Experimentally, LiI (Fm-3m) has a volume of 27.00 Å³/atom (diffraction).
Q: What does PET-OMat-S (machine-learned potential) give for orthorhombic LiI (Cmcm, orthorhombic) (remark: doubtful: it relaxed to a cell whose proportions differ from the given one's by over 8%)?
A: The average volume per atom is 34 Å^3/atom.

Task: estimate the r2SCAN meta-GGA result for Cs2Ni(PO4)(OH) (P21).
Answer: ρ_calc 4.13 g cm⁻³, formation energy with respect to competing phases 60 meV per atom and cohesive energy 4.51 eV/atom

Task: estimate the r2SCAN meta-GGA result for orthorhombic NpSn2 (Cmmm, orthorhombic).
Answer: ρ_calc 9.87 g cm⁻³, formation energy with respect to competing phases 24 meV per atom, cohesive energy 4.05 eV/atom and D(EF) 0.55 per eV per atom

Q: What does VASP (HSE06 on PBE+U geometries) give for 15-nm-thick Be-doped Ga22In14N36?
A: The energy of the defect level above the VB edge is 0.8458 eV, the barrier to non-radiative electron capture is 0.129 eV and the base-10 logarithm of the SRH lifetime τ_SRH is -9.08 s.

Task: estimate the r²SCAN+U result for monoclinic Li3CoF5 (P2_1, monoclinic).
Answer: ρ_calc 3.48 g cm⁻³ and formation energy with respect to competing phases 36 meV per atom

Task: estimate the PBEsol with the coupling to phonons result for tetragonal LiZr2TcIn2 (P4/mmm, tetragonal).
Answer: linear specific heat coefficient 17.52 mJ/(mol K²)

Q: What does r2SCAN meta-GGA give for TmNi2Sn (Pnma) (remark: 4f moments left out)?
A: The magnetization M is 0.0 μB per atom.

Task: estimate the DFT (PBEsol) result for cubic WV2 (Fd-3m, cubic).
Answer: average volume per atom 14 Å^3/atom